LuFe2O4 (space group C2/m) | HSE06 hybrid DFT | calculated minimum direct energy gap 0.66 eV [experiment: LuFe2O4 (R-3m): optical gap = 0.5 eV (roughly, the onset of charge transfer from Fe²⁺ to Fe³⁺, at an unstated temperature, from optical transmittance, on a single crystal)]
TiWN2 (space group P4/mmm), (001) surface, ending in TiN over WN | r2SCAN meta-GGA | electron work function 3.10 eV
HfGe3 (space group P-3m1) | r2SCAN meta-GGA | enthalpy of formation -0.03 eV atom⁻¹
tetragonal SRO (space group I4/mcm, tetragonal), uniaxial [001] strain of -2% | r2SCAN meta-GGA | minimum optical phonon frequency ω_min at the Γ point (imaginary modes negative) -128.9 1/cm
Na2CaNpO4 (space group P2/m) | r²SCAN+U | magnetic moment per atom 0.38 μB/atom
MgPd6Au2 (space group P42/mnm) | r2SCAN meta-GGA | ε″ (interband, 3 eV) 10 | ε″ (interband, 5 eV) 5.1
C8H8Br4 (space group P21/c), +1.5% biaxial strain in the (001) plane | r²SCAN+D3(BJ) | harmonic average of the effective mass of holes over crystal directions 1.579 m0 | E_strained − E_unstrained 0.390 meV/atom | mean biaxial stress (tension positive) 0.297 GPa
hexagonal Zr₃Cu₄Ge₂ (space group P6̄2m, hexagonal) | r2SCAN meta-GGA | atomic volume 15.8 Å³ per atom
tetragonal NiIn₃ (space group P4₂/mnm, tetragonal), cadmium atom occupying an indium lattice site (Cd_In) (6-fold site), 1 out of 24 | r²SCAN+SOC (remark: doubtful: it includes the strain energy of another functional's geometry) | ΔE_sub -0.10 eV
monoclinic strontium indate (space group C2/m, monoclinic) | rev-vdW-DF2 (remark: doubtful: it relaxed to a cell whose proportions differ from the given one's by over 8%) | atomic volume 14.0 Å³ per atom [experiment: SrIn2O4 (Pnma): volume = 13.10 Å³/atom (diffraction)]
hexagonal CdS(112̄0) with a trigonal SrMg₂N₂(101̄1) overlayer | r²SCAN+rVV10 with HSE06 band edges | barrier height for holes going from the film to the substrate 1.74 eV | barrier height for electrons going from the substrate to the film 2.49 eV
tetragonal Sc₅PdAl₄ (space group P4/mmm, tetragonal) | r2SCAN meta-GGA | bulk modulus B_0 88 GPa
orthorhombic BiGa₂RuO₈ (space group Cmmm, orthorhombic) | r2SCAN meta-GGA | Néel temperature 43 K | MFA critical temperature T_c 67 K | Curie-Weiss temperature θ_CW -94 K | spin-wave bandwidth 47 meV | spin-wave velocity along the fastest direction 21 km s⁻¹ | minimum magnon velocity v_min 11 km s⁻¹
chalcopyrite CuAlS2 (space group I-42d), -1.5% biaxial strain in the (110) plane | HSE06 hybrid DFT | relative change in the (110) interplanar spacing 1.214 %
monoclinic Cs₄AsH (space group C2/c, monoclinic) | r²SCAN+rVV10 | energy separation between the two highest valence bands 0.00 eV
BaYMg4 (space group F-43m) | r2SCAN meta-GGA | enthalpy of formation -0.05 eV atom⁻¹
orthorhombic MgThN₂ (space group Pnma, orthorhombic) | r2SCAN meta-GGA | B 156 GPa
cubic Ca₃Ru₄Ge₄ (space group I4̄3m, cubic) | r2SCAN meta-GGA | enthalpy of formation -0.56 eV atom⁻¹
MnPdAs (space group P-62m) | r2SCAN meta-GGA | intensity reflection coefficient at 450 nm 42 % | intensity reflection coefficient at 550 nm 45 % | intensity reflection coefficient at 633 nm 51 % | intensity reflection coefficient at 650 nm 51 %
L10 FeNi (space group P4/mmm), (101) surface, ending in FeNi over FeNi | r2SCAN meta-GGA | magnetic moment within the atomic spheres of the uppermost Fe atoms 3.12 Bohr magnetons | magnetic moment within the atomic spheres of the uppermost Ni atoms 0.81 Bohr magnetons
orthorhombic Cr₆NiIr₅ (space group Immm, orthorhombic) | r2SCAN meta-GGA | unsigned on-site spin magnetic moment (Cr, w/ SOC) 2.58 Bohr magnetons
tetragonal YFe₂As₂ (space group I4/mmm, tetragonal) | r2SCAN meta-GGA | number of electrons in occupied 4d states per Y atom 2.1 | number of electrons in occupied 3d states per Fe atom 6.7 | barycentre of the filled part of the Fe 3d band referenced to the Fermi energy -3.13 eV | number of electrons in occupied 4s states per As atom 1.6 | barycentre of the filled part of the As 4s band referenced to the Fermi energy -11.92 eV | number of electrons in occupied 4p states per As atom 4.0
cubic gallium nitride (space group I432, cubic) | HSE06 hybrid DFT | calculated electronic band gap 2.56 eV [experiment: GaN (wurtzite, P63mc): band gap = 3.4 eV (optical)]
tetragonal Ru₂HfAl (space group P4/mmm, tetragonal) | r2SCAN meta-GGA (remark: metallic, and in good metals electrons carry most of the heat) | B/G 2.09 | compressional wave velocity 5.58 km s⁻¹ | transverse sound velocity 3.01 km s⁻¹ | average acoustic velocity 3.36 km s⁻¹ | θ_Debye 405 K | κ_min 1.1 W/mK